DFT results

compound & symmetry & system & functional & remark & result & measured \\
\hline
Ti2Mn4Al3 & I4/mmm & - & r²SCAN & - & crystal density 4.97 g/cm^3; E$_{compound}$ − E$_{competing}$ phases 78 meV per atom; cohesive energy 3.93 eV/atom; density of states at the Fermi energy 0.50 per eV per atom & - \\
I4/mcm Mo5Si3(101) on P4/ncc Sr3SiO5(110) & - & - & r²SCAN+rVV10 & this method failed a lab check: work of separation & work of separation 1.57 J/m2 & - \\
beta-Y$_2$Si$_2$O$_7$ & - & temperature: 300 & Boltzmann equation in r²SCAN & - & orientation-averaged phonon thermal conductivity at 300 K from r²SCAN Boltzmann transport calculations 8.52 W m⁻¹ K⁻¹; κ$_{lat}$ along the lowest-conductivity axis (T = 300 K, r²SCAN) 6.32 W m⁻¹ K⁻¹; ratio of the largest to the smallest principal lattice thermal conductivity at 300 K calculated with r2SCAN 1.7; average frequency-normalised phonon broadening at 300 K at the r2SCAN level 1.7 %; fractional contribution of intermode tunnelling to κ$_{ph}$ at T = 300 K from the phonon Boltzmann equation in r2SCAN 3.40 % & thermal conductivity 6.3 W/(m K) (polycrystal, 295 K, steady-state thermoreflectance) \\
CsInNpBr6 & P312 & - & r²SCAN+U & - & number of electrons in occupied 5p states per Cs atom 6.0; occupied Cs 5p band center relative to the valence band maximum -7.67 eV; number of electrons in occupied 5s states per In atom 1.9; occupied In 5s band center relative to the valence band maximum -2.02 eV; number of electrons in occupied 5p states per In atom 0.8; number of electrons in occupied 6d states per Np atom 2.2 & - \\
cubic FeIr$_3$ & Pm-3m, No. 221 & +2.25% biaxial strain in the (111) plane & BEEF-vdW & - & magnetic moment 0.00 μB/atom & - \\
orthorhombic SiSe & Cmc2$_1$, No. 36 & - & HSE06 & - & computed min. direct gap 1.37 eV & - \\
orthorhombic Sr$_2$PdF$_6$ & Cmce, No. 64 & at 300 K & r²SCAN & - & third-order force as a percentage of the second-order force for classical thermal displacements 21; Γ$_{4ph}$ as a percentage of Γ$_{total}$ for heat-carrying phonons 14; tunnelling contribution as a percentage of thermal conductivity 10 & - \\
orthorhombic MgZrZn$_{10}$ & Pmmm, No. 47 & - & r²SCAN & - & plasma frequency 4.24 eV; rms band velocity at the Fermi level 6.62 ×10⁵ m/s; ρλ 20.0 ×10⁻¹⁶ Ω m²; min. plasma freq. 3.30 eV; ħω_p (max) 4.73 eV; ρ$_{0λ}$ along the best axis 17.6 ×10⁻¹⁶ Ω m² & - \\